Simulation summary

| Crystal | Symmetry | Case | Method | Remark | Result | expt. |
|---|---|---|---|---|---|---|
| TiMoC2 | R3m | Si(C) (site 2 of 2), 12.5% Si substitution | r2SCAN | - | lattice parameter along the a axis 3.085 angstrom; c-axis lattice parameter 15.99 angstrom; mean dopant-site bond length (CN = 6) 2.312 angstrom; ΔV_atom/V_atom 7.059 % | - |
| CdI2-type stannic selenide | - | - | r2SCAN+D3 | - | lattice parameter along the a axis 3.824 angstrom; c-axis lattice parameter 6.227 angstrom | a = 3.81, c = 6.14 Å (single crystal) |
| Ti4Ge2SnPb | P2/m | - | r2SCAN | - | lattice parameter along the a axis 6.262 angstrom; unit cell dimension b 3.597 angstrom; mass per unit volume 7.018 g/cm³; nearest-neighbor distance averaged over all atoms 2.625 angstrom; average distance from Sn to its 6 nearest neighbors 2.894 angstrom | - |
| AgCuCl6 | R-3 | - | r2SCAN | - | lattice parameter along the a axis 6.162 angstrom; c-axis lattice parameter 16.30 angstrom; mass per unit volume 3.570 g/cm³; nearest-neighbor distance averaged over all atoms 2.346 angstrom; shortest bond length from Cl to its first coordination sphere 2.329 angstrom; longest Cl bond length in the first coordination shell 2.470 angstrom | - |
| La2Pd2Tl | P4/mbm | - | r2SCAN | - | lattice parameter along the a axis 8.008 angstrom; c-axis lattice parameter 3.910 angstrom; mass per unit volume 9.206 g/cm³; nearest-neighbor distance averaged over all atoms 2.951 angstrom; shortest bond length from Pd to its first coordination sphere 2.830 angstrom; longest Pd bond length in the first coordination shell 3.166 angstrom | - |
| dicalcium germanide | Pnma | - | vdW-DF2 | - | lattice parameter along the a axis 7.810 angstrom; unit cell dimension b 4.894 angstrom; c-axis lattice parameter 9.130 angstrom | a = 7.734, b = 4.834, c = 9.069 Å (diffraction, on the paper's own axes) |
| RuCo2NiAl2 | P3m1 | - | r2SCAN | - | lattice parameter along the a axis 4.061 angstrom; c-axis lattice parameter 4.977 angstrom; mass per unit volume 7.745 g/cm³; nearest-neighbor distance averaged over all atoms 2.451 angstrom; shortest bond length from Al to its first coordination sphere 2.472 angstrom; longest Al bond length in the first coordination shell 2.845 angstrom | - |
| tetragonal strontium hafnium oxide | I4/mcm | ε_biax = +3% in the (001) plane | r2SCAN | - | lattice parameter along the a axis 5.915 angstrom; c-axis lattice parameter 8.182 angstrom; mass per unit volume 7.288 g/cm³; nearest-neighbor distance averaged over all atoms 2.202 angstrom; shortest bond length from Hf to its first coordination sphere 2.045 angstrom; longest Hf bond length in the first coordination shell 2.124 angstrom | unstrained SrHfO3 (perovskite): density 7.74 g/cm³ (from unit-cell volume) |
| RhNiPt2Al4 | Imm2 | - | r2SCAN | doubtful: the k-mesh, or the interpolation on it, may be too coarse | lattice parameter along the a axis 5.934 angstrom; c-axis lattice parameter 12.20 angstrom | - |
| In3GaN3Sb | P3m1 | +0.5% uniaxial deformation along [0001] | r2SCAN+rVV10 | - | lattice parameter along the a axis 3.361 angstrom; c-axis lattice parameter 15.09 angstrom; mass per unit volume 6.502 g/cm³; nearest-neighbor distance averaged over all atoms 2.163 angstrom; shortest bond length from N to its first coordination sphere 1.923 angstrom; longest N bond length in the first coordination shell 2.212 angstrom | - |
| Au6Ag2In | C2/m | - | r2SCAN | - | lattice parameter along the a axis 9.169 angstrom; unit cell dimension b 4.228 angstrom; c-axis lattice parameter 8.699 angstrom; mass per unit volume 15.63 g/cm³; nearest-neighbor distance averaged over all atoms 2.877 angstrom; lattice angle β of the conventional cell 107.6 deg | - |
| Ag3AsSe3 | R3c | ε_biax = -0.75% in the (0001) plane | r2SCAN | - | lattice parameter along the a axis 11.29 angstrom; c-axis lattice parameter 9.093 angstrom; mass per unit volume 6.313 g/cm³; nearest-neighbor distance averaged over all atoms 2.483 angstrom; shortest bond length from Ag to its first coordination sphere 2.551 angstrom; longest Ag bond length in the first coordination shell 2.845 angstrom | unstrained Ag3AsSe3 (R3c): a = 11.299, c = 8.759 Å (diffraction) |
| Sc2SnO2 | I4/mmm | - | r2SCAN | - | lattice parameter along the a axis 3.578 angstrom; c-axis lattice parameter 13.32 angstrom; mass per unit volume 4.686 g/cm³; nearest-neighbor distance averaged over all atoms 2.331 angstrom; average distance from Sn to its 20 nearest neighbors 3.600 angstrom | - |
| LiGeSe2 | P-1 | S(Se) (site 3 of 6), substitution level 1/24 | HSE06 | - | lattice parameter along the a axis 6.899 angstrom; unit cell dimension b 8.770 angstrom; c-axis lattice parameter 10.72 angstrom; avg. dopant–NN distance 2.170 angstrom; ΔV_atom/V_atom -0.427 % | - |
| Ga2Al2PSb3 | Cm | - | HSE06 | - | lattice parameter along the a axis 14.02 angstrom; unit cell dimension b 4.225 angstrom; c-axis lattice parameter 7.336 angstrom; mass per unit volume 4.577 g/cm³; nearest-neighbor distance averaged over all atoms 2.523 angstrom; lattice angle β of the conventional cell 100.1 deg | - |
| Ca2NiTe4O10Cl2 | P-1 | - | HSE06 | - | lattice parameter along the a axis 5.501 angstrom; unit cell dimension b 7.185 angstrom; c-axis lattice parameter 8.774 angstrom | - |
| PtAgF6 | R-3 | at p = 4 GPa | r2SCAN | - | lattice parameter along the a axis 4.929 angstrom; c-axis lattice parameter 14.33 angstrom; mass per unit volume 6.888 g/cm³; nearest-neighbor distance averaged over all atoms 1.967 angstrom; shortest bond length from Ag to its first coordination sphere 2.232 angstrom; longest Ag bond length in the first coordination shell 2.232 angstrom | - |
| BeCd3Te4 | I-42m | - | HSE06 | - | lattice parameter along the a axis 6.331 angstrom; c-axis lattice parameter 12.58 angstrom; mass per unit volume 5.644 g/cm³; nearest-neighbor distance averaged over all atoms 2.605 angstrom; average distance from Cd to its 4 nearest neighbors 2.836 angstrom | - |
| WAl5 | P6322 | Pb(Al) (site 1 of 3), substitution level 1/40 | r2SCAN | - | lattice parameter along the a axis 4.906 angstrom; c-axis lattice parameter 8.859 angstrom; mean dopant-site bond length (CN = 12) 2.886 angstrom; ΔV_atom/V_atom 1.841 % | - |
| Nb2SnC MAX phase | P63/mmc | - | LAK | - | lattice parameter along the a axis 3.299 angstrom; c-axis lattice parameter 13.964 angstrom | a = 3.227, c = 13.874 Å (synchrotron powder X-ray diffraction) |
| vanadium oxymonochloride | Pmmn | - | HSE06+D3 | - | lattice parameter along the a axis 3.271 angstrom; unit cell dimension b 3.733 angstrom; c-axis lattice parameter 7.804 angstrom | a = 3.77, b = 3.297, c = 7.907 Å (orthorhombic Pmmn, paramagnetic, 150 K, neutron powder diffraction, on the paper's own axes) |
| Fe9Ge | C2/m | - | r2SCAN | - | lattice parameter along the a axis 12.20 angstrom; unit cell dimension b 4.043 angstrom; c-axis lattice parameter 4.974 angstrom; mass per unit volume 8.094 g/cm³; nearest-neighbor distance averaged over all atoms 2.466 angstrom; lattice angle β of the conventional cell 105.8 deg | Fe0.9Ge0.1 (α solid solution, Im-3m): density 7.97 g/cm³ (heat treated at 1000 C) |
| MgCd4Se3Te2 | R3m | - | r2SCAN | - | lattice parameter along the a axis 4.435 angstrom; c-axis lattice parameter 54.35 angstrom; mass per unit volume 5.198 g/cm³; nearest-neighbor distance averaged over all atoms 2.685 angstrom | - |
| Sc3CrO6 | R-3 | - | HSE06 | - | lattice parameter along the a axis 8.753 angstrom; c-axis lattice parameter 10.217 angstrom | a = 8.82, c = 10.22 Å |